When LiAsO3 (R-3) is measured, the volume is 9.48 Å³/atom (diffraction). We ran AFQMC on the volume (with the RPA's size correction and r2SCAN's curve) on LiAsO3 (R3c) and found that its V_AFQMC is 8.38 A^3/atom and its AFQMC bulk modulus is 192.9 GPa.